| Element | First ionization energy (eV) |
|---|---|
| tantalum | 7.55 |
| tungsten | 7.86 |
| rhenium | 7.83 |
| osmium | 8.44 |